Computed values

Crystal & Symmetry & System & lab value & Theory & Atomic volume [Å³/atom] \\
\hline
Mg2Si & Fm-3m & +2% biaxial strain in the (001) plane & unstrained Mg2Si (Fm-3m): volume = 21.34 Å³/atom (diffraction) & DFT (r2SCAN) & 21.8 \\
CuPt4 & I4/m & - & - & r2SCAN+SOC & 14.6 \\
Ga2AlB2N5 & R3m & - & - & DFT (PBEsol) & 9.0 \\
VMnAs & P4/nmm & - & volume = 14.97 Å³/atom (diffraction) & DFT (r2SCAN) & 14.9 \\
CaYIrGa & Amm2 & - & - & DFT (r2SCAN) & 23.2 \\
CsNiF3 (cesium nickel fluoride) & R-3m & - & CsNiF3 (P63/mmc): volume = 17.60 Å³/atom (diffraction) & r2SCAN+U & 16.2 \\
Pr6Fe13Tl & I4/mcm & - & - & DFT (r2SCAN) & 19.8 \\
La2Pa2O7 & Fd-3m & - & - & DFT (r2SCAN) & 15.6 \\
Pb2(VO)3(SeO3)5 & Pnma & - & volume = 14.74 Å³/atom (293 K, diffraction) & r2SCAN+U & 14.8 \\
Sr2ZnTl2Sn & P3m1 & - & - & DFT (r2SCAN) & 29.1 \\
Na2UF8 & I4/mmm & - & - & DFT (r2SCAN) & 14.4 \\
CeTh4O10 & R-3m & - & - & DFT (r2SCAN) & 14.4 \\
CaMg5 & F-43m & - & - & DFT (r2SCAN) & 25.8 \\
BaAl2ZrO6 & R-3 & - & - & vdW-DF2 & 15.6 \\
CaPb3Ge2O8 & C2 & uniaxial [010] strain of -0.5% & - & r2SCAN+SOC & 15.2 \\
Mn2Pd3Ni & C2/m & - & - & DFT (r2SCAN) & 14.2 \\
Nb3Ru & Fm-3m & - & - & hybrid DFT (HSE06) & 16.4 \\
Cs2CeTa2O7 & C2/m & - & - & r2SCAN+U & 16.3 \\
Cs2RbRhF6 & Fm-3m & - & - & DFT (r2SCAN) & 19.8 \\
BaSc2O4 & Pnma & - & BaSc2O4 (C2/c): volume = 14.01 Å³/atom (diffraction) & DFT (r2SCAN) & 13.4 \\
Nb5Ge2B & I4/mcm & - & - & DFT (r2SCAN) & 15.5 \\
Fe2TcO5 & P-3c1 & - & - & r2SCAN+U & 10.4 \\
CaPdCuP2 & I-4m2 & - & - & hybrid DFT (HSE06) & 16.1 \\
Cu14ZnGe & Amm2 & - & - & DFT (r2SCAN) & 11.8 \\